Within r²SCAN+rVV10, TeS7Cl2 (space group #62) is found to have a volume of 26.3 Å³ per atom. In experiments on TeS7Cl2 (Pnma), the volume is 26.49 Å³/atom (diffraction).
Within r²SCANh, LiTiWO4 (space group P4122) is found to have a volume of 10.2 Å³ per atom.
MnNbTe (space group #216) was studied in r²SCAN+rVV10, where its volume equals 17.4 Å³ per atom.
Within r²SCAN, Fe6PtPd (space group #8) (remark: doubtful: it relaxed to a cell whose proportions differ from the given one's by over 8%) is found to have a volume of 13.0 Å³ per atom.
Mg3B5C (space group #187) was studied in PBEsol, where its volume equals 9.1 Å³ per atom.
LiLuCu2As2 (space group P-3m1) was studied in r²SCAN, where its volume equals 15.9 Å³ per atom.
Within r²SCAN, ZnPd2SiO5 (space group #88) is found to have a volume of 13.7 Å³ per atom.
Within PBEsol, Zr2BeSi2As2 (space group #115) is found to have a volume of 16.6 Å³ per atom.
Within r²SCAN-L, L12 PdCu3 (space group #221) (at 1.5 GPa) is found to have a volume of 12.6 Å³ per atom. Measurements on PdCu3 (Pm-3m) at ambient pressure find a volume of 12.56 Å³/atom (diffraction).
Within r²SCAN, La4Pd12Au (space group #229) is found to have a volume of 19.1 Å³ per atom.
Cs2AgAuCl5F (space group #42) was studied in PBEsol, where its volume equals 27.1 Å³ per atom.
Within r²SCAN, Pd9AuGa2 (space group P4/mmm) is found to have a volume of 14.9 Å³ per atom.
YNi2Ga3 (space group #191) was studied in r²SCAN, where its volume equals 15.7 Å³ per atom.
Ba2Au6ZnBi (space group C2/m) was studied in r²SCAN, where its volume equals 26.3 Å³ per atom.
Bi3Te2Se (space group #164) was studied in r²SCAN+rVV10, where its volume equals 33.2 Å³ per atom.
VS2I2 (space group #2) was studied in r²SCAN+rVV10, where its volume equals 27.6 Å³ per atom.
tetragonal Mn2Sb (space group P4/nmm) was studied in BEEF-vdW, where its volume equals 17.8 Å³ per atom. As measured, it has a volume of 18.17 Å³/atom (diffraction).
La2YScSe6 (space group #14) was studied in r²SCAN+rVV10, where its volume equals 26.8 Å³ per atom.
Within rev-vdW-DF2, PbSiP2 (space group #156) is found to have a volume of 26.2 Å³ per atom.
Within HSE06, Nb2CoIrSi2 (space group P-4m2) (1 + 1 superlattice) is found to have a volume of 15.7 Å³ per atom.
NaMg2InSe2S2 (space group #42) was studied in HSE06, where its volume equals 26.4 Å³ per atom.
Ti2Si3C5 (space group #44) was studied in r²SCAN, where its volume equals 11.4 Å³ per atom.
CsYAs2S7 (space group #5) was studied in r²SCAN+rVV10, where its volume equals 28.2 Å³ per atom.
Within vdW-DF-C09, Ge3SeTe2 (space group #156) is found to have a volume of 25.9 Å³ per atom.
SrCu3Ge4O12 (space group #204) was studied in PET-OMat-S (machine-learned potential), where its volume equals 10.0 Å³ per atom.
TiMo2CoP4 (space group #164) was studied in r²SCAN, where its volume equals 13.9 Å³ per atom.
Within r²SCAN, SrCu2O2 (space group #141) is found to have a volume of 14.6 Å³ per atom.
Sc2Se2Te (space group #71) (at 1 GPa) was studied in PBEsol, where its volume equals 25.2 Å³ per atom.
Within r²SCAN+D3(BJ), CO2 (space group Pbcn) is found to have a volume of 13.8 Å³ per atom. Experimentally, CO2 (Pa-3) has a volume of 14.82 Å³/atom (150 K, diffraction).
BaCuIrO5 (space group #15) was studied in r²SCAN+U, where its volume equals 13.6 Å³ per atom.
MoPt7 (space group #139) was studied in GFN1-xTB (tight binding), where its volume equals 17.7 Å³ per atom.
Li2PtSb (space group F-43m) was studied in r²SCAN, where its volume equals 15.7 Å³ per atom.